Simulation summary

Q: What does PBEsol with the coupling to phonons give for LaRhIn$_{5}$ (space group #123)?
A: The electronic specific heat coefficient γ is 6.94 mJ/(mol K²).
In the lab, it shows a Sommerfeld coefficient of 5.698 mJ/(mol K²) (from the heat capacity).

Q: What does PBEsol with the coupling to phonons give for BaPtSi$_{3}$ (space group #107)?
A: The electronic specific heat coefficient γ is 5.88 mJ/(mol K²).
When it is measured, the Sommerfeld coefficient is 5.7 mJ/(mol K²) (BaNiSn3 type, heat capacity).

Task: estimate the PBEsol with the coupling to phonons result for La (space group #166).
Answer: electronic specific heat coefficient γ 8.09 mJ/(mol K²)
In the lab, La (α, A3', P63/mmc) shows a Sommerfeld coefficient of 9.8 mJ/(mol K²).